{"formula": "orthorhombic Nb4Mn2Be5Si", "sg": "Amm2, No. 38", "case": "double counting: fixed, bands: r2scan, kelvin: 600", "xc": "r²SCAN+DMFT at 600 K with a fixed double counting", "share of the density of states projected onto magnetic ions at the poorer gap edge in dynamical mean-field theory (0 if there is no gap or a wide band sets it) [%]": 0.00}
{"formula": "trigonal BaSr(10-10)", "sg": "P-3m1, No. 164", "case": "7.4 Å thin film", "xc": "WC", "remark": "doubtful", "average DOS within approximately ±0.2 eV of the Fermi level [states/eV per atom]": 2.138}
{"formula": "orthorhombic Y4RuTe3", "sg": "Cmmm, No. 65", "xc": "r²SCAN+rVV10", "ε2 at 0.5 eV excluding the intraband (Drude) term": 15, "ε2 at 0.75 eV excluding the intraband (Drude) term": 7.9, "ε2 at 1 eV excluding the intraband (Drude) term": 3.8, "ε2 at 1.25 eV excluding the intraband (Drude) term": 2.0, "ε2 at 1.5 eV excluding the intraband (Drude) term": 4.1, "ε2 at 2 eV excluding the intraband (Drude) term": 8.9}
{"formula": "CdHCl", "sg": "P21/c", "xc": "DFT (r2SCAN)", "occupation n_4d per Cd atom": 10, "occupied Cd 4d band center relative to the valence band maximum [eV]": -7.73, "occupation n_1s per H atom": 1.0, "occupied H 1s band center relative to the valence band maximum [eV]": -5.53, "occupation n_3p per Cl atom": 5.7, "occupied Cl 3p band center relative to the valence band maximum [eV]": -3.20}
{"formula": "tetragonal ZrPd4Zn2In", "sg": "P4/mmm, No. 123", "xc": "DFT (r2SCAN)", "heat of formation [eV/atom]": -0.60}
{"formula": "monoclinic C2P2O6S2", "sg": "C2/c, No. 15", "case": "under 6 GPa pressure", "xc": "HSE06+D3", "calculated lowest direct band-gap energy E_dir [eV]": 2.801, "reciprocal of the direction-averaged inverse hole effective mass [m_e]": 1.001}
{"formula": "Cu2Zn0.125Mg0.875SiS4", "sg": "Pmn21", "case": "random alloy", "xc": "DFT (r2SCAN)", "heat of formation [eV/atom]": -0.82}
{"formula": "orthorhombic Rh3Be5", "sg": "Cmmm, No. 65", "xc": "DFT (r2SCAN)", "plasma frequency [eV]": 4.66, "RMS Fermi velocity [×10⁵ m/s]": 8.20, "ρλ [×10⁻¹⁶ Ω m²]": 19.4, "minimum plasma frequency [eV]": 3.78, "maximum plasma frequency [eV]": 5.99, "ρ0λ along the best axis [×10⁻¹⁶ Ω m²]": 12.8}
{"formula": "rhombohedral Bi2FeInO6", "sg": "R3, No. 146", "xc": "r²SCAN+U shifted to the HSE06 gap", "static refractive index n(0)": 2.34, "high-frequency relative permittivity": 5.46, "589 nm refractive index": 2.44, "birefringence Δn at long wavelengths": 0.079, "optical anisotropy Δn (589 nm)": 0.104, "Abbe number": 16}
{"formula": "monoclinic silica (SiO2)", "sg": "C2/c, No. 15", "xc": "hybrid DFT (HSE06)", "calculated smallest valence-to-conduction band separation at the same k-point [eV]": 7.49, "calculated band gap including spin-orbit coupling [eV]": 7.43, "observed": "SiO2 (P42/mnm): optical gap 8.75 eV (single crystal, 290 K, optical absorption threshold); SiO2 (phase not stated): band gap 9.0 eV (300 K)"}
{"formula": "Hf4CN3", "sg": "R-3m", "xc": "DFT (r2SCAN)", "frequency-pressure slope of the highest phonon mode [cm-1/GPa]": 3.2, "−d ln ω_max/d ln V": 1.39, "minimum of −∂ln ωi/∂ln V over modes with ωi ≥ 50 cm-1": 1.27, "bulk modulus B [GPa]": 270}
{"formula": "Pm-3m BaSnO3 (100)/Fd-3m Si (110) heterojunction, coincidence cell 2", "xc": "r²SCAN+rVV10 with HSE06 band edges", "VBO (film − the substrate) [eV]": -2.47, "CBO (film − the substrate) [eV]": -0.998}
{"formula": "orthorhombic BaAu2SnSe4", "sg": "I222, No. 23", "case": "for T = 300 K", "xc": "r²SCAN+rVV10", "percentage ratio of third-order to harmonic forces under classical thermal sampling": 22, "four-phonon share of heat-carrying phonon scattering in per cent": 13, "100 × κC/(κP + κC)": 9}
{"formula": "tetragonal Sr4GeP4", "sg": "P42/nmc, No. 137", "xc": "r²SCAN+rVV10", "bulk/shear modulus ratio": 1.65, "longitudinal speed of sound [km/s]": 5.02, "speed of sound (transverse waves) [km/s]": 2.91, "mean acoustic wave velocity [km/s]": 3.23, "Debye temperature TD [K]": 320, "minimum lattice contribution to the thermal conductivity [W/m-K]": 0.67}
{"formula": "Hf2ZrIr2In3", "sg": "Amm2", "xc": "DFT (r2SCAN)", "closest Hf–Ir contact distance [angstrom]": 2.76, "closest Zr–Ir contact distance [angstrom]": 2.79, "closest Ir–In contact distance [angstrom]": 2.94}
{"formula": "rhombohedral Hf3Si4C7", "sg": "R3m, No. 160", "xc": "DFT (PBEsol)", "remark": "without LO-TO splitting", "highest phonon wavenumber at q = 0 (without LO–TO splitting) [cm⁻¹]": 848}